Calculated properties

[r2SCAN shifted to the HSE06 gap] K3NiH5 (P4/mbm): direct absorption onset at α = 1 μm⁻¹ = 4.15 eV, theoretical absorption threshold measured from the band-gap energy = 0.19 eV, direct absorption onset at α = 10 μm⁻¹ = 4.21 eV, α at 589 nm (direct transitions only) = 0.00 per μm, theoretical maximum power conversion efficiency of a 0.5 μm thick solar cell from direct absorption = 0.0 %
[DFT (r2SCAN)] Sc4Pd5Pt (C2/m): mean Bader charge on scandium atoms = 1.63 e, mean Bader charge on palladium atoms = -1.02 e, mean Bader charge on platinum atoms = -1.40 e
[DFT (r2SCAN)] K2Mg3H8 (C2/m): distance to the convex hull = 34 meV/atom, cohesive energy (E_coh) = 2.27 eV per atom, crystal density = 1.40 g cm⁻³
[DFT (r2SCAN)] CeMnIrSi2 (I-4m2): absolute local spin moment on Ce including SOC = 0.73 Bohr magnetons, absolute local spin moment on Mn including SOC = 3.28 Bohr magnetons
[DFT-PBEsol] Rh5Cd (P4/mmm), uniaxial [110] strain of -1.2%: lowest optical phonon frequency at Γ (imaginary shown as negative) = 81.73 1/cm
[DFT (r2SCAN)] HfPt2Ga (P63/mmc), +1.5% biaxial strain in the (11-20) plane, other dimensions held: lowest optical phonon frequency at Γ (imaginary shown as negative) = 57.27 1/cm
[Stillinger-Weber (force field)] Hg3ZnSe4 (R3m): volume per atom = 27 A^3/atom
[r2SCAN+D3] Cs2HgSn3S8 (P2_12_12_1): lattice parameter a = 7.699 Å, b-axis lattice constant = 12.301 Å, unit-cell parameter c = 17.987 Å; vs measured: a = 7.667, b = 12.341, c = 17.901 Å (293 K, diffraction, on the paper's own axes)
[DFT (r2SCAN)] Sc8PdZn2 (C2/m): μ_Pd = 0.05 Bohr magnetons
[HSE06+D3] ErAgS2 (I41md): formation enthalpy = -1.6 eV per atom
[AM05] YLuNi4Sb2 (P-3m1), superlattice, 2/2 stacking: near-Fermi-level density of states (DOS, window half-width ≈ 0.4 eV) = 0.628 states/eV per atom
[DFT (r2SCAN)] Te2Se (R3m): NLO coefficient d_powder = 153 pm/V, d_max for E(2ω) ∥ E(ω) = 267 pm/V, Miller δ = 0.016 pm/V